DFT results

| Compound | Symmetry | System | observed | Method | Remark | Result |
|---|---|---|---|---|---|---|
| BaGa(BO3)F2 | P63/m | positive charge carriers (holes) | - | r²SCAN + spin-orbit coupling | - | Seebeck coefficient at 300 K (doping 1e+18 per cm³) 773 μV/K; Seebeck coefficient at 300 K (doping 1e+19 per cm³) 575 μV/K; Seebeck coefficient at 300 K (doping 1e+20 per cm³) 376 μV/K; Seebeck coefficient at 300 K (doping 1e+21 per cm³) 179 μV/K |
| intermetallic BaCa2Au2 | I4/mmm | - | - | r2SCAN | - | states at Fermi level with spin-orbit coupling 0.59 per eV per atom |
| Mg5SSe4 | I4/mmm | (001) in-plane biaxial strain of +0.75% | - | PBEsol | - | lowest optical phonon at the zone centre (negative if imaginary) 63.89 cm⁻¹; mean electronic relative permittivity 6.405; long-wavelength refractive index (mean over directions) 2.531; birefringence (extraordinary less ordinary index) -0.016 |
| Cu2CdSnTeSe3 | Cm | - | - | r²SCAN+rVV10 | - | bulk modulus 60 GPa |
| tantalum platinum telluride Ta2PtTe6 | C2/m | - | - | r²SCAN+rVV10 | - | reflectance (450 nm) 35 %; reflectance (550 nm) 35 %; reflectance (633 nm) 37 %; reflectance (650 nm) 37 % |
| intermetallic SrPd3Zn2 | P6/mmm | - | - | r2SCAN | - | resistivity times mean free path along worst axis 27.3 ×10⁻¹⁶ Ω m² |
| La2MnO2 | I4/mmm | - | - | r2SCAN | not the ground state; doubtful: it relaxed to a cell whose proportions differ from the given one's by over 8% | net magnetic moment 1.18 μB/atom |
| Ba8Te3SeH8 | C2/m | - | - | PET-OMat-S (machine-learned potential) | - | lowest optical phonon at the zone centre (negative if imaginary) 42.26 cm⁻¹ |
| Sc6TeO12 | R-3 | - | - | r2SCAN | - | volume 11.4 Å³/atom |
| intermetallic BaHg2 | Imma | - | - | r2SCAN | - | volume 31.5 Å³/atom |
| C8H16N2O8S2 | P-1 | - | volume 9.32 Å³/atom (295 K, diffraction) | HSE06+D3 | - | volume 9.1 Å³/atom |
| zinc-blende gallium arsenide | F-43m | substitutional N impurity at the As site neighboring a Li interstitial (N_{As}–Li_{i}) | - | r2SCAN | the host may rearrange around N_As–Li_i(-1) | metastable transition level above valence band (0/-1) 0.85 eV |
| 6H-cadmium iodide | P-3m1 | T = 300 K | - | r²SCAN+rVV10 | - | lattice thermal conductivity (a) 1.3 W/(m K); lattice thermal conductivity (b) 1.3 W/(m K); lattice thermal conductivity (c) 0.40 W/(m K) |
| antiperovskite Sr3PbO | Pm-3m | - | - | r²SCAN+rVV10 | - | shear modulus 40.6 GPa; Young's modulus 95.2 GPa; Poisson ratio 0.17; density 5.94 g/cm³; hydrostatic bulk modulus 48.7 GPa; universal anisotropy index 0.02 |
| Ga (gallium) | Cmcm | - | - | r2SCAN | - | wavelength (dip in reflectance) 690 nm; reflectance (dip in reflectance) 78 % |
| tungsten molybdenum oxide WMoO6 | R3m | - | - | r2SCAN | - | energy above hull 23 meV/atom; cohesive energy 6.00 eV/atom; density 5.54 g/cm³; formation energy with spin-orbit coupling -2.160 eV/atom |
| Ga4P2BiSb | P-4m2 | - | - | r2SCAN | - | lowest optical phonon at the zone centre (negative if imaginary) 42.47 cm⁻¹ |
| Ca2NdNbO6 | Pc | - | - | Boltzmann equation in r²SCAN | - | share of the lattice thermal conductivity that is tunnelling between modes in r2SCAN at 300 K 38.83 %; ratio of the best direction's lattice thermal conductivity to the worst's at 300 K by the Boltzmann equation in r2SCAN 1.10; lattice thermal conductivity in its worst direction at 300 K by the Boltzmann equation in r2SCAN 1.54 W/(m K); mean width of the phonons, as a share of their frequency, in r2SCAN at 300 K 5.3 %; mean lattice thermal conductivity at 300 K by the Boltzmann equation in r2SCAN 1.64 W/(m K) |
| Pt5NiGe3 | Cm | - | - | HSE06 | - | density of states within about 0.4 eV of the Fermi level 0.189 states/eV per atom |
| chalcopyrite ZnGeP2 | I-42d | - | - | r2SCAN | - | rms displacement along one axis at 298 K (Zn) 0.093 Å; rms displacement along one axis at 298 K (Ge) 0.078 Å; rms displacement along one axis at 298 K (P) 0.080 Å |
| barium strontium vanadium sulfide BaSrVS4 | P21/m | - | - | r²SCAN+rVV10 | without LO-TO splitting | highest zone-center phonon frequency 478 cm-1 |
| MgSc2S4 (110) on a CuCl (110) substrate | - | - | - | r²SCAN+rVV10 with HSE06 band edges | - | valence offset (film less substrate) -1.37 eV; conduction offset (film less substrate) -1.13 eV |
| La4PdIn | C2/c | - | - | r2SCAN | - | unscreened plasma energy of free electrons 2.12 eV; least unscreened plasma energy over polarisations 1.94 eV; lowest plasmon 10.82 eV; plasmonic quality −ε1/ε2 at 633 nm 0.39; sunlight absorbed by an opaque piece 36 %; daylight through a 10 nm film 25 % |
| cesium silver uranium telluride Cs2Ag2UTe4 | C2/m | - | - | r²SCAN+rVV10 | - | hole mass (along b) 0.34 m_e; hole mass (at 8° from a) 1.6 m_e; hole mass (at 8° from the normal to the ab plane) 8.9 m_e |
| Y6Mg5Bi | Immm | - | - | r2SCAN | - | volume 27.5 Å³/atom |
| barium fluorapatite (Ba5(PO4)3F) | - | - | - | r2SCAN | - | field gradient Vzz (P) 0.29 ×10²¹ V/m²; field gradient's asymmetry (P) 0.07; field gradient Vzz (F) 0.117 ×10²¹ V/m²; field gradient's asymmetry (F) 0.00 |
| Ce2H4S | R-3m | - | - | r2SCAN | - | mean electron effective mass 5.10 m_e |
| barium iron bismuth oxide Ba3FeBi2O9 | P-3m1 | at p = 3 GPa | - | AM05+U | - | density of states within about 0.4 eV of the Fermi level 0.080 states/eV per atom; spin polarisation near the Fermi level -39.74 %; largest spin moment on one atom 4.148 μB |
| La2(SeO3)3 (lanthanum selenite) | Pnma | substitutional Cl impurity at the O site (Cl_{O}), Wyckoff position 4c at (0.16, 0.25, 0.07), growth conditions giving the defect its lowest formation energy | - | r²SCAN with HSE06 band edges | - | formation energy with Fermi level at valence band top (charge +1) -0.96 eV; formation energy with Fermi level at valence band top (charge 0) 0.82 eV; formation energy with Fermi level at valence band top (charge -1) 3.43 eV |
| potassium sodium bromide K3Na2Br5 | I4/mmm | - | - | MACE-MPA-0 (machine-learned potential) | - | elastic constant C44 6.59 GPa; Poisson's ratio (Hill average) 0.277; longitudinal speed of sound in a polycrystal 3.143 km/s; transverse speed of sound in a polycrystal 1.745 km/s; elastic Debye temperature 178.4 K |
| SrMgAl2 | R3m | - | - | PBEsol | - | lowest optical phonon at the zone centre (negative if imaginary) 73.89 cm⁻¹ |
| intermetallic TaMnCoAl | F-43m | - | - | r2SCAN | - | highest phonon frequency 388 cm-1; highest longitudinal phonon frequency at gamma 382 cm-1; mean phonon frequency 247 cm-1; Debye temperature of the mean phonon frequency 474 K; widest phonon gap 34 cm-1; zero point energy 46.0 meV/atom |